{"formula": "Ag2SnSe3", "sg": "Imm2", "case": "Se_i, in the growth limit that most favours this defect", "xc": "r2SCAN+rVV10 with HSE06 band edges", "remark": "further charges may be stable", "formation energy (charge 0, Fermi level at VBM) [eV]": 0.98}
{"formula": "HfNbB4", "sg": "Cmcm", "xc": "r2SCAN meta-GGA", "net magnetization [Bohr magnetons per atom]": 0.00}
{"formula": "ScSiSe", "sg": "P4/nmm", "xc": "a learned potential, on a structure that the potential relaxed and DFT didn't", "equilibrium volume V_0 from ML force field relaxation only (no DFT relaxation) [Å^3/atom]": 18.29, "MLFF formation energy E_form of the MLFF-optimised structure without DFT re-optimisation [eV/atom]": -1.131, "machine-learned force field energy above the hull of competing phases (MLFF-optimised geometry, not optimised by DFT) [meV/atom]": 137}
{"formula": "chalcopyrite MgGeP2", "case": "P_Ge", "xc": "r2SCAN with HSE06 band edges", "zero-phonon line (ZPL) for hole capture at q = 0 [eV]": 1.75, "Franck–Condon shift for hole capture at charge 0 [eV]": 0.38, "mean phonon energy E_ph for capture of a hole by the 0 charge state [meV]": 29, "lower bound on the electron–phonon coupling strength (Huang–Rhys S) for hole capture at defect charge 0": 13.2, "classical energy barrier for hole capture by multiphonon emission at charge 0 [eV]": 1.24, "peak emission energy E_em for hole capture at charge 0 (if radiative) [eV]": 1.37}
{"formula": "Nb6RuPd", "sg": "Pm-3", "case": "(110) surface, ending in half a plane of Nb over 2 Nb and RuPd", "xc": "r2SCAN meta-GGA", "average surface stress (f_xx + f_yy)/2 (positive in tension) [N/m]": 1.8}
{"formula": "amorphous LaAlO3", "case": "interstitial B, mean over sites", "xc": "HSE06 hybrid DFT", "remark": "this method failed its lab check; a learned potential made the glass", "(3+/2+) triple donor level above the valence band [eV]": 4.23, "(3+/2+) triple donor level below the conduction band [eV]": 1.04, "(2+/+) double donor level above the valence band [eV]": 3.52, "(2+/+) double donor level below the conduction band [eV]": 1.75, "(3+/+) transition level above the valence band [eV]": 3.88, "(3+/+) transition level below the conduction band [eV]": 1.39}
{"formula": "Hf2Ge(101)/Rb2S3(100) stack", "xc": "r2SCAN+rVV10 with HSE06 band edges", "remark": "this method failed a lab check: a barrier's change between two metals on one substrate", "Schottky barrier height for electrons [eV]": 1.31, "Schottky barrier height for holes [eV]": 1.08}
{"formula": "MgWO4", "sg": "Pbcn", "case": "evaluated at temperature T = 300 K", "xc": "r2SCAN meta-GGA", "median heat-carrier MFP [nm]": 25, "median speed of heat-carrying phonons [km s⁻¹]": 2.9, "median τ_ph (heat carriers) [ps]": 8.0}
{"formula": "Aurivillius-phase SrBi2Nb2O9 (011) surface", "sg": "Cmc21", "xc": "r2SCAN meta-GGA", "remark": "perhaps lowered by a distortion", "specific surface energy [J/m²]": 0.95}
{"formula": "Ba3Fe2O8", "sg": "C2/m", "xc": "r2SCAN meta-GGA", "net magnetization [Bohr magnetons per atom]": 0.00}
{"formula": "In3Ga8Sn", "sg": "P3m1", "xc": "r2SCAN meta-GGA", "electron occupation of the 4p subshell per gallium atom": 1.8, "Ga 4p-band center vs. E_F (occupied states) [eV]": -4.29, "electron occupation of the 5s subshell per tin atom": 1.6, "Sn 5s-band center vs. E_F (occupied states) [eV]": -6.06, "electron occupation of the 5p subshell per tin atom": 2.0, "Sn 5p-band center vs. E_F (occupied states) [eV]": -3.26}
{"formula": "C10H11NOS", "sg": "P-1", "xc": "r2SCAN+rVV10", "distance to the convex hull [meV/atom]": 152, "cohesion energy [eV/atom]": 4.87, "ρ [g cm⁻³]": 1.52}
{"formula": "Na2Zn3F8", "sg": "C2/m", "xc": "r2SCAN meta-GGA", "net magnetization [Bohr magnetons per atom]": 0.00}
{"formula": "Mg2SnSe4", "sg": "Fd-3m", "case": "(001) biaxial strain, ε = -0.8%", "xc": "r2SCAN meta-GGA", "remark": "doubtful: the gap is so narrow that the bands may be crossed or inverted", "calculated smallest direct gap [eV]": 0.063}
{"formula": "SrFeSbO5", "sg": "C2/c", "xc": "r2SCAN+U", "ρ [g cm⁻³]": 5.22, "E_hull (compound itself excluded from the hull) [meV/atom]": 18}
{"formula": "Ba2Ni2Cu", "sg": "Immm", "xc": "r2SCAN meta-GGA", "interband imaginary permittivity ε″ at 3 eV": 12, "interband imaginary permittivity ε″ at 5 eV": 4.7}
{"formula": "Sr2CrTaO6", "sg": "P4/mcc", "xc": "r2SCAN meta-GGA", "remark": "not the ground state", "ρ [g cm⁻³]": 6.762, "⟨d_NN⟩ [Å]": 2.111, "cell parameter a [Å]": 5.553, "length of lattice vector c [Å]": 8.031}
{"formula": "LaLuO3", "sg": "Pnma", "case": "(001) biaxial strain, ε = -1%", "xc": "ωB97X", "calculated E_g [eV]": 11.42, "lab value": "LaLuO3 (Pnma): optical gap = 5.6 eV (at an unstated temperature, on a single crystal)"}
{"formula": "C2H6Cd", "sg": "P21/c", "xc": "HSE06+D3(BJ)", "calculated smallest direct gap [eV]": 5.034}
{"formula": "CaMoO3", "sg": "Pnma", "xc": "r2SCAN+U with independent particles and r2SCAN+U's gap", "spread of the absorption onset energy E_onset between polarisations [eV]": 0.13, "ε_∞ (IPA)": 6.12, "absorption coefficient at 589 nm [per μm]": 20.45, "theoretical maximum solar cell efficiency for a film 50 nm thick [%]": 10.1}
{"formula": "ScAu4Zn3", "sg": "P4/mmm", "xc": "r2SCAN+SOC", "ΔE_f [eV/atom]": -0.42}
{"formula": "rhombohedral LaOF", "xc": "r2SCAN meta-GGA", "La–O nearest-neighbor distance [Å]": 2.41, "La–F nearest-neighbor distance [Å]": 2.58}
{"formula": "LiIO3", "sg": "Pna21", "xc": "r2SCAN meta-GGA", "refractive index for light polarized along the a axis": 1.811, "refractive index n_b (E ∥ b)": 1.830, "refractive index n_c (E ∥ c)": 1.698, "lab value": "LiIO3 (P63): refractive index = 1.72 (single crystal, along c); LiIO3 (hexagonal, P63): refractive index = 1.8713 (at 750 nm, in the basal plane)"}
{"formula": "Eu2PdH4", "sg": "Pnma", "xc": "r2SCAN meta-GGA", "phonon cut-off frequency ν_max [1/cm]": 1471, "DOS-weighted average phonon frequency ω_av [1/cm]": 482, "Debye characteristic temperature from the first moment of the phonon spectrum [K]": 926, "largest frequency gap in the phonon band structure [1/cm]": 576, "energy of zero-point lattice vibrations [meV/atom]": 89.7, "specific heat at constant volume at 298 K [J/g·K]": 0.284}
{"formula": "Mn5ON4", "sg": "Immm", "xc": "r2SCAN + SOC", "magnetocrystalline anisotropy constant [MJ/m³]": 0.16, "MCA energy [meV per magnetic atom]": 0.019}
{"formula": "YAg2", "sg": "I4/mmm", "xc": "r2SCAN meta-GGA", "ħΩ_p [eV]": 4.6, "root-mean-square Fermi velocity [×10⁶ m/s]": 0.66, "density of states at the Fermi level for both spins [per eV per atom]": 0.39, "λ": 0.19, "transport electron-phonon coupling constant": 0.20, "phonon energy ħω where cumulative λ_tr(ω) reaches λ_tr/2 [meV]": 11}
{"formula": "amorphous Si-Ge-Na-O (cation ratio Si:Ge:Na = 67:18:15)", "xc": "r2SCAN+rVV10", "remark": "a learned potential made the glass", "mass density [g cm⁻³]": 2.610, "modulus of elasticity in tension [GPa]": 60.761, "average cation coordination number": 4.167, "average bond length [Å]": 1.786, "per-atom formation energy [eV/atom]": -2.670}
{"formula": "C39H31NO4S", "sg": "P1", "xc": "r2SCAN+rVV10", "ΔE_f [eV/atom]": -0.07}
{"formula": "BeHfN2", "sg": "P3m1", "xc": "HSE06 hybrid DFT", "calculated E_g [eV]": 3.10}
{"formula": "BaCu2SnSe4", "sg": "Ama2", "case": "(011) surface, ending in Se over 2 Cu, from the bulk band edges", "xc": "r2SCAN+rVV10", "surface ionization potential (IP) [eV]": 5.13}
{"formula": "Nb2Ni3B2", "sg": "Cmmm", "xc": "r2SCAN meta-GGA", "Nb 4d projected DOS at the Fermi level (states/eV per Nb atom)": 0.69, "Ni 3d projected DOS at the Fermi level (states/eV per Ni atom)": 0.64, "B 2p projected DOS at the Fermi level (states/eV per B atom)": 0.078}
{"formula": "RbAu(SO4)2", "sg": "P-1", "case": "p-type carriers", "xc": "HSE06 + SOC", "thermoelectric power at 900 K and a carrier density of 1e+18 cm⁻³ [uV/K]": 773, "thermoelectric power at 900 K and a carrier density of 1e+19 cm⁻³ [uV/K]": 575, "thermoelectric power at 900 K and a carrier density of 1e+20 cm⁻³ [uV/K]": 377, "thermoelectric power at 900 K and a carrier density of 1e+21 cm⁻³ [uV/K]": 182}